Calculated properties

DFT-HSE06 run on KS₂Sb in Cc finished: theoretical smallest direct band-gap energy Eg,dir = 2.39 eV [experiment: KS2Sb (C2/c): band gap = 1.67 eV (polycrystal, 300 K, database entry flagged as not calculated)]
DFT-PBEsol run on rock salt ClLi in Fm3̄m (remark: doubtful) finished: harmonic mean of the directional hole effective masses = 1.106 m_0
DFT-r2SCAN run on GaLiMn₄Se₆ in P6₃ finished: D_calc = 4.34 g/cm3, formation energy ΔEcp relative to the most competing phases = 13 meV/atom, cohesive energy of the solid = 3.67 eV/atom
DFT-HSE06 run on PbInCl3 in R3c finished: theoretical smallest direct band-gap energy Eg,dir = 3.36 eV
DFT-r2SCAN run on I₃La in Pmmn finished: D_calc = 4.64 g/cm3, cohesive energy of the solid = 3.69 eV/atom [experiment: I3La (Cmcm): cohesive energy = 3.67 eV per atom (heats of formation); I3La (orthorhombic, Cmcm): density = 5.6 g/cm³ (298 K)]
GW (G0W0 from r2SCAN) run on tetrarooseveltite (AsBiO₄), start: r²SCAN finished: theoretical VBM–CBM gap = 4.8 eV
DFT-r2SCAN run on C₄IrScY₂ in Immm finished: volume = 13 Å³/atom
DFT-HSE06 run on LiFe5O8 in R-3m finished: net magnetic moment μ = 0.4 μ_B/atom [experiment: Li0.5Fe2.5O4 (alloy, spinel): saturation moment per atom = 0.371 μB (0 K)]
r2SCAN+SOC run on TlGaTeS in R3m, sheet, 4 layers (remark: doubtful: it includes the strain energy of another functional's geometry) finished: cleaving energy = 0.0 J/m2
DFT-PBE run on Al₂Ta₃Ti₃ in R32 finished: electronic DOS in a window of about ±0.2 eV centered on the Fermi energy = 1.389 states/eV per atom
VASP (PBEsol, Makov-Payne) run on fourfold-coordinated vacancy in ZrO₂ at Δμ(O) = −3 eV finished: thermal depth of the first trapped electron = 1.42 eV, relaxation energy for the first trapped electron = 0.976 eV, photoionization energy of the first trapped electron = 2.40 eV, U_eff = 0.334 eV, E_binding = 0.000 eV
DFT-r2SCAN run on Zr3B4C in R-3m finished: D_calc = 6.21 g/cm3, formation energy ΔEcp relative to the most competing phases = 29 meV/atom, cohesive energy of the solid = 7.20 eV/atom, density of states at the Fermi energy = 0.10 per eV per atom